DFT results

| formula | space group | case | measured | theory | remark | result |
|---|---|---|---|---|---|---|
| Cs2I4InNa | P2/m | (001) plane strained biaxially by +2% | - | LDA | - | mean atomic volume 43.6 A^3/atom |
| CaSbZr | P4/nmm | - | - | rev-vdW-DF2 | - | density of states N(E) averaged over approximately EF ± 0.2 eV 0.336 states/eV per atom |
| Hf6N2O | P-31m | - | - | WC | - | density of states N(E) averaged over approximately EF ± 0.2 eV 0.653 states/eV per atom |
| orthorhombic potassium thioantimonate | - | - | a = 10.712, b = 11.289, c = 7.705 Å (diffraction, on the paper's own axes) | HSEsol | - | lattice parameter a 10.621 angstrom; b lattice parameter 11.283 angstrom; unit-cell parameter c 7.650 angstrom |
| FeGa2Ir2MgTi2 | P-4m2 | - | - | r2SCAN | - | bulk modulus B 170 GPa |
| C6Hf5Zr | P-3m1 | neutral vacancy on the hafnium sublattice (site 1 of 3), supercell of 36 atoms | - | HSE06 | - | density of states N(E) averaged over approximately EF ± 0.4 eV 0.216 states/eV per atom |
| NpO6Sr2Zr | C2/m | - | - | r²SCAN+U | - | distance to the convex hull 26 meV/atom; theoretical density 6.65 g cm⁻³ |
| Ag3SiSr | P4/nmm | - | - | r2SCAN | - | ħω_p 4.70 eV; rms electron group velocity at EF 6.19 ×10⁵ m/s; ρ·λ 15.1 ×10⁻¹⁶ Ω m²; lowest plasma frequency ωp 4.06 eV; largest principal value of ωp 5.77 eV; product of resistivity and electron mean free path along the most favourable axis 10.7 ×10⁻¹⁶ Ω m² |
| FHo3O10Si3 | P2_1/c | - | - | HSE06 | 4f levels left out | theoretical direct band gap 7.04 eV |
| BiCsHIn | P3m1 | - | - | r²SCAN + SOC | - | r2SCAN-calculated gap including spin-orbit effects 0.00 eV |
| NaSrBO3 | P21/c | at 300 K | - | r2SCAN | - | third-order anharmonic force in classically sampled thermal configurations as a percent of the harmonic force 15; percentage contribution of four-phonon processes to the scattering of heat-carrying phonons 16; percentage contribution of tunneling to thermal conductivity 29 |
| lead on top of boron phosphide (001) | - | - | - | r²SCAN with HSE06 band edges | this method failed a lab check: a barrier's change between two contacts on one III–V crystal; this method failed a lab check: a barrier's change between two nitrides or other such compounds on Si or Ge | electron barrier height 1.13 eV; hole barrier height 0.820 eV |
| Zr6ZnN | P-1 | - | - | r2SCAN | - | stiffness matrix element C44 59.7 GPa; stiffness matrix element C55 36.4 GPa; stiffness matrix element C66 39.4 GPa; stiffness matrix element C14 -8.7 GPa; stiffness matrix element C15 -4.5 GPa; stiffness matrix element C16 8.5 GPa |
| NiS6Ta3 | P6_322 | - | - | r2SCAN | - | modulus of the Ni atomic spin moment with SO coupling 1.18 Bohr magnetons |
| MnO(PO4) | C2/c | - | - | r²SCAN+U | - | ⟨V_Bader⟩(Mn) 6.5 Å3; ⟨V_Bader⟩(P) 2.8 Å3; ⟨V_Bader⟩(O) 13.5 Å3 |
| HgMgS2 | Cm | - | - | mBJ | - | theoretical VBM–CBM gap 2.16 eV |
| Ag2Cl8NaSb | P-1 | - | - | r²SCAN+rVV10 | - | hole mass 5° off the c-axis 4.2 m0; effective mass of holes at an angle of 13° to [1−10] 11 m0; effective mass of holes at an angle of 11° to [110] 22 m0 |
| MoO6Ra2Y | Fm-3m | (001) plane strained biaxially by +0.75% | - | r2SCAN | - | lowest optical-branch frequency at the BZ center (negative for an imaginary mode) 85.93 1/cm |
| Al2InSc | P4/mmm | - | - | r2SCAN | - | unscreened free-carrier plasma energy ħω_p 5.78 eV; minimum Drude plasma frequency over polarization directions 5.61 eV; lowest volume plasmon energy Ep 14.04 eV; solar energy absorption of an opaque layer 39 %; visible light transmittance of a 10 nm film 11 %; energy width ΔE of the hyperbolic window 0.00 eV |
| claudetite (arsenic trioxide) | P2_1/c | - | formation enthalpy -313 kcal/mol for As4O6 (monoclinic, 298 K) | revPBE+D3 | - | ΔEf -1.08 eV atom⁻¹ |
| In2SSe3Zn | P1 | - | - | r²SCAN+rVV10 | - | ratio of bulk to shear moduli (K/G) 1.93; vl 3.59 km/s; transverse acoustic velocity 1.99 km/s; average sound velocity 2.21 km/s; θD 223 K; minimum phonon thermal conductivity 0.48 W/(m·K) |
| Ra3CaTa2O9 | P-3m1 | - | - | r2SCAN | - | distance to the convex hull 0.0 meV/atom; cohesive energy (E_coh) 6.47 eV atom⁻¹; theoretical density 8.91 g cm⁻³; E_form (SOC) -3.272 eV atom⁻¹ |
| NiO3Pt | R-3 | - | - | r²SCAN+U | - | distance to the convex hull 10 meV/atom; theoretical density 9.47 g cm⁻³; E_form (SOC) -0.935 eV atom⁻¹ |
| PbCe2Br8 | C2/m | - | - | r²SCAN+rVV10 | - | electron DOS mass mde 35 m0; electron effective density of states (Nc) at 300 K 5.3e+21 per cm³; energy separation to the next conduction band of the same spin 0.01 eV; mdh* 31 m0; 300 K effective density of valence-band states NV 4.4e+21 per cm³; separation of the two highest valence bands in the VBM spin channel 0.00 eV |
| Im-3m tungsten(110) covered by Fd-3m dititanium carbide (110), lattice match 2 | - | - | - | r²SCAN+rVV10 | - | work of interfacial separation 4.41 J/m²; smallest cross-interface atomic separation 2.19 angstrom |
| Y3TiNi8 | R3m | - | - | r2SCAN | - | worst-axis resistivity scaling figure of merit ρ0 × λ 26.0 ×10⁻¹⁶ Ω m² |
| Mo5Se9Te | Cm | sheet, 1 layer thick | - | r²SCAN+D3(BJ) | - | cleaving energy 0.43 J/m² |
| B2 HoRh | - | - | - | r2SCAN | - | mean atoms-in-molecules (AIM) charge on Ho 1.49 e; mean atoms-in-molecules (AIM) charge on Rh -1.49 e |
| Cu7In3Y2 | P2/m | - | - | r2SCAN | - | imaginary dielectric function ε2 (interband only) at 3 eV 11; imaginary dielectric function ε2 (interband only) at 5 eV 7.5 |
| N10Sc5Zr4 | C2/m | - | - | r2SCAN | - | worst-axis resistivity scaling figure of merit ρ0 × λ 50.0 ×10⁻¹⁶ Ω m² |
| GeSi3Zr4 | Pm | - | - | HSE06 | - | theoretical VBM–CBM gap 0.00 eV |
| cesium hexafluorohafnate (Cs2HfF6) | P-3m1 | - | - | r2SCAN | - | VB1–VB2 splitting 0.00 eV |